Calculated properties

Calculations on Au3Na2KSbP (No. 160) (-0.8% biaxial strain in the (0001) plane) with r²SCAN+rVV10 yield an atomic volume of 24 Å³ per atom. With r²SCAN+rVV10 with HSE06 band edges, we obtain for P63/mmc MnTe(10-12) on R-3c AlF3(0001) a valence band offset (MnTe relative to AlF3) of 7.80 eV and a conduction band offset (MnTe relative to AlF3) of -1.88 eV. With mBEEF, we obtain for CoLaGe (No. 129) (-2.25% biaxial strain in the (001) plane) a density of states N(E) averaged over approximately E_F ± 0.2 eV of 0.478 states/eV per atom, a degree of spin polarisation around E_F of 36.85 % and a maximum local spin moment of 0.515 Bohr magnetons. Calculations on C12H12N4O4Zn (No. 2) with r²SCAN+rVV10 yield an electron effective mass for density of states calculations of 4.4 m_e, an electron effective density of states (Nc) at room temperature of 2.3e+20 per cm³, a gap to the next-higher conduction band of 0.00 eV, a hole effective mass of 20 m_e, a density of states effective mass of holes of 14 m_e and a N_v at room temperature of 1.3e+21 per cm³. With r2SCAN meta-GGA, we obtain for the 193Ir Mössbauer spectrum of La3Ir4Al7 (C2/m) an average isomer shift relative to Ir metal of 1.27 mm/s. Calculations on CaFeS2O8 (No. 12) with r²SCAN+U yield an electron effective mass for density of states calculations of 25 m_e, an electron effective density of states (Nc) at room temperature of 3.2e+21 per cm³, a ΔE to next CB (same spin) of 0.08 eV, a hole effective mass of 13 m_e, a density of states effective mass of holes of 13 m_e and a N_v at room temperature of 1.2e+21 per cm³. Calculations on BaAs2O6 (No. 162) (at 600 K) with r2SCAN meta-GGA yield a lattice component of thermal conductivity (κ_l) of 5.4 W/(m·K), a lattice thermal conductivity κ_pure of isotopically pure material of 5.4 W/(m·K), a lattice thermal conductivity at a crystallite size of 100 nm of 4.5 W/(m·K), a lattice thermal diffusivity α_L of 2.0 mm²/s, a heat capacity at constant volume (C_v) of 2.77 MJ/(m³ K) and an anharmonic phonon linewidth as a percentage of phonon frequency (weighted by heat capacity) of 2.4. Calculations on Eu3Se2O6Cl2 (No. 5) with r2SCAN meta-GGA yield an electron effective mass m_e* at 9° from the (001) normal of 1.3 m_e, an electron m* at 9° relative to the a axis of 1.5 m_e and an electron m* (∥ b) of 2.0 m_e. With r2SCAN meta-GGA, we obtain for Tm(HCO2)3 (No. 160) (remark: 4f levels left out) a linear pressure coefficient of E_g of -22.2 meV/GPa, a theoretical volume deformation potential of the band gap a_V of 2.17 eV, a theoretical direct-gap volume deformation potential a_V of 2.17 eV and a K of 97.9 GPa. With r2SCAN meta-GGA, we obtain for TiO2 (No. 59) an atomic volume of 11 Å³ per atom. When TiO2 (P42/mnm) is measured, the volume is 10.41 Å³/atom (diffraction). With r2SCAN meta-GGA, we obtain for Sr2BaF6 (No. 139) an average phonon frequency of the Ba atoms of 116 cm⁻¹, an average phonon frequency of the Sr atoms of 143 cm⁻¹ and an average phonon frequency of the F atoms of 238 cm⁻¹. With r2SCAN meta-GGA, we obtain for Zr6CuBi2 (P-62m) a 6p orbital population per Bi atom (occupied states) of 3.6 and an occupied Bi 6p band centre relative to E_F of -3.46 eV. With r2SCAN meta-GGA, we obtain for InAuPdSc (No. 216) a mean atoms-in-molecules (AIM) charge on Sc of 1.65 e, a mean atoms-in-molecules (AIM) charge on Pd of -0.90 e, a mean atoms-in-molecules (AIM) charge on Au of -1.20 e and a mean atoms-in-molecules (AIM) charge on In of 0.45 e. Calculations on the (010) surface plane of NiCrAs2 (No. 58) (terminated by 2 As, with Ni beneath) with r2SCAN meta-GGA yield a vacuum work function of 5.0 eV. Calculations on WCrB2 (I-4m2) with r2SCAN meta-GGA yield a closest B–B contact distance of 1.84 Å, a minimum chromium–boron bond distance d_min of 2.20 Å and a minimum tungsten–boron bond distance d_min of 2.29 Å. Calculations on ZnNiSr2 (No. 160) with r²SCAN+rVV10 yield a mean atoms-in-molecules (AIM) charge on Sr of 0.90 e, a mean atoms-in-molecules (AIM) charge on Ni of -1.14 e and a mean atoms-in-molecules (AIM) charge on Zn of -0.67 e.